Terbium's first ionization energy is 5.86 eV.

Tables give the first ionization energy of dysprosium as 5.94 eV.

The element holmium has a first ionization energy of 6.02 eV.

Erbium's first ionization energy is 6.11 eV.

The measured first ionization energy of thulium is 6.18 eV.

The element ytterbium has a first ionization energy of 6.25 eV.